Calculated properties

When TiPdPt₆ (#123) is calculated with r2SCAN meta-GGA (remark: metallic, and in good metals electrons carry most of the heat), the Pugh's ratio B/G is 2.73, the longitudinal elastic wave velocity (v_l) is 4.56 km s⁻¹, the transverse elastic wave velocity v_t is 2.26 km s⁻¹, the mean acoustic wave velocity is 2.54 km s⁻¹, the θ_D is 306 K and the minimum lattice thermal conductivity κ_min is 0.83 W m⁻¹ K⁻¹.
We ran r2SCAN meta-GGA on BaAl2O4 (P6322) and found that its Pugh's ratio B/G is 2.35, its longitudinal elastic wave velocity (v_l) is 6.02 km s⁻¹, its transverse elastic wave velocity v_t is 3.13 km s⁻¹, its mean acoustic wave velocity is 3.51 km s⁻¹, its θ_D is 424 K and its minimum lattice thermal conductivity κ_min is 1.1 W m⁻¹ K⁻¹. As measured, BaAl2O4 (P63) has a Debye temperature of 428 K (polycrystal, calorimetric, relaxation calorimetry).
We ran r2SCAN meta-GGA on NaTl-type LiIn (remark: metallic, and in good metals electrons carry most of the heat) and found that its Pugh's ratio B/G is 1.99, its longitudinal elastic wave velocity (v_l) is 3.60 km s⁻¹, its transverse elastic wave velocity v_t is 1.97 km s⁻¹, its mean acoustic wave velocity is 2.20 km s⁻¹, its θ_D is 242 K and its minimum lattice thermal conductivity κ_min is 0.57 W m⁻¹ K⁻¹.
When Mn₇P₄ (#187) is calculated with r2SCAN meta-GGA (remark: metallic, and in good metals electrons carry most of the heat), the Pugh's ratio B/G is 1.54, the longitudinal elastic wave velocity (v_l) is 6.13 km s⁻¹, the transverse elastic wave velocity v_t is 3.61 km s⁻¹, the mean acoustic wave velocity is 4.00 km s⁻¹, the θ_D is 513 K and the minimum lattice thermal conductivity κ_min is 1.4 W m⁻¹ K⁻¹.
When SnTe (#194) is calculated with r2SCAN+rVV10, the Pugh's ratio B/G is 1.96, the longitudinal elastic wave velocity (v_l) is 3.37 km s⁻¹, the transverse elastic wave velocity v_t is 1.85 km s⁻¹, the mean acoustic wave velocity is 2.07 km s⁻¹, the θ_D is 193 K and the minimum lattice thermal conductivity κ_min is 0.39 W m⁻¹ K⁻¹. In the lab, SnTe (Fm-3m) shows a longitudinal speed of sound of 3250 m/s, or 3.25 km/s (ultrasonic pulse echo), a transverse speed of sound of 1750 m/s, or 1.75 km/s (ultrasonic pulse echo) and a mean speed of sound of 2.066 km/s (polycrystal, 295 K, ultrasonic pulse-echo). In the lab, SnTe (cubic, Fm-3m) shows a Debye temperature of 132 K.
We ran r2SCAN+rVV10 on ZnIn₂Te₄ (#111) and found that its Pugh's ratio B/G is 1.90, its longitudinal elastic wave velocity (v_l) is 3.21 km s⁻¹, its transverse elastic wave velocity v_t is 1.79 km s⁻¹, its mean acoustic wave velocity is 1.99 km s⁻¹, its θ_D is 184 K and its minimum lattice thermal conductivity κ_min is 0.36 W m⁻¹ K⁻¹.
When La₈RhGa₂ (#12) is calculated with r2SCAN meta-GGA (remark: metallic, and in good metals electrons carry most of the heat), the Pugh's ratio B/G is 3.11, the longitudinal elastic wave velocity (v_l) is 2.79 km s⁻¹, the transverse elastic wave velocity v_t is 1.32 km s⁻¹, the mean acoustic wave velocity is 1.49 km s⁻¹, the θ_D is 142 K and the minimum lattice thermal conductivity κ_min is 0.31 W m⁻¹ K⁻¹.
We ran r2SCAN meta-GGA on Mn₄FeAl₅ (#123) (remark: metallic, and in good metals electrons carry most of the heat) and found that its Pugh's ratio B/G is 1.43, its longitudinal elastic wave velocity (v_l) is 6.37 km s⁻¹, its transverse elastic wave velocity v_t is 3.83 km s⁻¹, its mean acoustic wave velocity is 4.24 km s⁻¹, its θ_D is 528 K and its minimum lattice thermal conductivity κ_min is 1.4 W m⁻¹ K⁻¹.